Computed values

* WPm₆O₁₂ in R3̄: r2SCAN shifted to the HSE06 gap ordinary-ray index of refraction at a wavelength of 589 nm 2.10, refractive index nc at 589 nm 2.06
* NpMnZn₂O₆ in R3̄: r2SCAN+U shifted to the HSE06 gap ordinary-ray index of refraction at a wavelength of 589 nm 3.35, refractive index nc at 589 nm 2.51
* ReDy₂O₅ in I4/m: r2SCAN shifted to the HSE06 gap ordinary-ray index of refraction at a wavelength of 589 nm 2.49, refractive index nc at 589 nm 2.68
* GeO₂ in Pna2₁: r2SCAN shifted to the HSE06 gap index of refraction for a-polarized light (589 nm) 1.62, real part of the refractive index for E ∥ b at 589 nm 1.64, refractive index nc at 589 nm 1.62 [experiment: GeO2 (P3121): refractive index = 1.735 (at 589 nm, along c, polarizing microscope); GeO2 (quartz type, P3121): refractive index = 1.697 (single crystal, at 589 nm, in the basal plane)]
* Tl₂CsSeF in P2₁/m: r2SCAN+rVV10 shifted to the HSE06 gap index of refraction at 589 nm for light polarized perpendicular to the ab-plane 2.55, index of refraction for a-polarized light (589 nm) 3.19, real part of the refractive index for E ∥ b at 589 nm 3.69
* Rb₂SbO₆H₅ in P1̄: r2SCAN shifted to the HSE06 gap refractive index at 589 nm for light polarized at 32° to a 1.63, principal refractive index at 589 nm (26° from b) 1.64, index of refraction at 589 nm for light polarized 35° from the c-axis 1.66
* GaCuLa₂Se₅ in Cmc2₁: r2SCAN+rVV10 shifted to the HSE06 gap index of refraction for a-polarized light (589 nm) 3.33, real part of the refractive index for E ∥ b at 589 nm 3.15, refractive index nc at 589 nm 3.28
* RbSbAs₂O₈ in P3̄: r2SCAN shifted to the HSE06 gap ordinary-ray index of refraction at a wavelength of 589 nm 1.69, refractive index nc at 589 nm 1.75
* PbTlRbO₃ in P2₁/m: r2SCAN shifted to the HSE06 gap refractive index at 589 nm for light polarized at 40° to a 2.07, index of refraction at 589 nm for light polarized 45° from the c-axis 2.30, real part of the refractive index for E ∥ b at 589 nm 2.36
* SnAg₂Cl₄ in I4₁/amd: r2SCAN+rVV10 shifted to the HSE06 gap ordinary-ray index of refraction at a wavelength of 589 nm 2.25, refractive index nc at 589 nm 2.31
* PdCs₂I₃Br in Amm2: r2SCAN+rVV10 shifted to the HSE06 gap index of refraction for a-polarized light (589 nm) 1.74, real part of the refractive index for E ∥ b at 589 nm 2.17, refractive index nc at 589 nm 2.10
* C16H12F3NO3 in P-1: r2SCAN+rVV10 shifted to the HSE06 gap refractive index at 589 nm for light polarized at 4° to a 1.53, index of refraction at 589 nm for light polarized 30° from the c-axis 1.89, principal refractive index at 589 nm (40° from b) 2.64
* GaInZnTe₂Se₂ in P1: r2SCAN+rVV10 shifted to the HSE06 gap principal refractive index at 589 nm (48° from b) 3.12, refractive index at 589 nm for light polarized at 23° to a 3.18, index of refraction at 589 nm for light polarized 25° from the c-axis 3.30
* BiAlRuO6 in P42nm: r2SCAN shifted to the HSE06 gap ordinary-ray index of refraction at a wavelength of 589 nm 2.94, refractive index nc at 589 nm 1.96
* Nb₅EuK₂O₁₅ in Pbam: r2SCAN shifted to the HSE06 gap index of refraction for a-polarized light (589 nm) 2.19, real part of the refractive index for E ∥ b at 589 nm 2.17, refractive index nc at 589 nm 2.22
* Cs₃VO₈C in Cm: r2SCAN shifted to the HSE06 gap 589 nm index of refraction with vibration direction approximately normal to (100) 1.70, real part of the refractive index for E ∥ b at 589 nm 1.71, index of refraction at 589 nm for light polarized 3° from the c-axis 1.73